Calculated properties

## Al3Ge2Y3 in Cmcm
r2SCAN meta-GGA results
absorptive part of the interband relative permittivity at 0.5 eV: 35
absorptive part of the interband relative permittivity at 0.75 eV: 30
absorptive part of the interband relative permittivity at 1 eV: 28
absorptive part of the interband relative permittivity at 1.25 eV: 24
absorptive part of the interband relative permittivity at 1.5 eV: 21
absorptive part of the interband relative permittivity at 2 eV: 22

## calcio-olivine (Ca2O4Si)
r2SCAN meta-GGA results
remark: without LO-TO splitting
top zone-centre optical mode: 935 1/cm

## Pd8Sb2Se in C2/m
r2SCAN meta-GGA results
absorptive part ε_2 of the interband dielectric function averaged from 800 to 2500 nm: 40

## CsHSe, (100)-oriented film, slab thickness of about 10 Å, indexed in the ordered cell, Cs atoms nearest the surface replaced with Tl
optB86b-vdW results
electron affinity: 2.87 eV

## CoFe6Ge in P4/mmm
r2SCAN with spin–orbit coupling results
orbital moment μ_L of Co for spins parallel to the c axis: 0.067 μB
orbital magnetic moment of cobalt with spins along the a axis: 0.070 μB

## Cu2S4SiZn in Cmcm
r2SCAN meta-GGA results
mean atomic volume: 18.9 Å^3/atom
measured: Cu2S4SiZn (Pmn21): volume 18.26 Å³/atom (296 K, diffraction)

## LuO6Pu2 in Immm
r2SCAN+U results
abs. cross section per particle volume (small sphere in water, 400–700 nm): 8.0 μm²/μm³
abs. cross section per particle volume (small sphere in water, 700–1350 nm): 3.2 μm²/μm³

## AuRh2Te4 in C2/m
r2SCAN meta-GGA results
Bader partial charge averaged over Au sites: -0.16 e
Bader partial charge averaged over Rh sites: -0.17 e
Bader partial charge averaged over Te sites: 0.12 e

## BiIn4NaS8 in R3m
r2SCAN+rVV10 shifted to the HSE06 gap results
theoretical offset of the absorption onset above the band gap: 1.25 eV
direct absorption onset at α = 10 μm⁻¹: 2.91 eV
direct optical absorption coefficient α at λ = 589 nm: 2.0 per μm
ideal PCE at 0.5 μm absorber thickness (direct transitions only): 6.3 %

## Cs2MnPo2 in Ibam
r2SCAN+rVV10 shifted to the HSE06 gap results
theoretical offset of the absorption onset above the band gap: 0.22 eV
direct absorption onset at α = 10 μm⁻¹: 2.98 eV
direct optical absorption coefficient α at λ = 589 nm: 0.00 per μm
ideal PCE at 0.5 μm absorber thickness (direct transitions only): 9.7 %

## As3C3Nb4Zr2 in C2/c
r2SCAN meta-GGA results
centroid of the occupied As 4s PDOS (E_F = 0): -11.56 eV
occupation n_4p per As atom: 3.6
centroid of the occupied As 4p PDOS (E_F = 0): -3.60 eV

## Ag5Ca6Sn in Immm
r2SCAN meta-GGA results
shear modulus: 20.3 GPa
E: 52.2 GPa
Poisson coefficient: 0.29
crystallographic density D_x: 4.86 g cm⁻³
bulk modulus B: 41.1 GPa
universal anisotropy index A^U: 0.32

## Ga7AlAs8 in F-43m, Al on Ga's site, site 24g at 0.0 0.25 0.25, in the growth that favours it most
r2SCAN with HSE06 band edges results
energy of defect formation with the Fermi level at the gap centre: 0.02 eV

## BPd5 in Cm
r2SCAN meta-GGA results
shortest Pd–B distance: 2.13 Å
Pd–Pd nearest-neighbor distance: 2.74 Å

## Pnma MoO3(100) on Fm-3m HfO2(110)
r2SCAN+rVV10 with HSE06 band edges results
VBM of the film relative to the substrate: -1.89 eV
CBM of the film relative to the substrate: -4.12 eV

## AlCrLa3Se7 in P1
r2SCAN+rVV10 results
m_e* at 16° from the (100) plane normal: 2.8 m_0
effective electron mass at 15° to the b* axis: 4.5 m_0
m_e* (10° from [001]): 6.4 m_0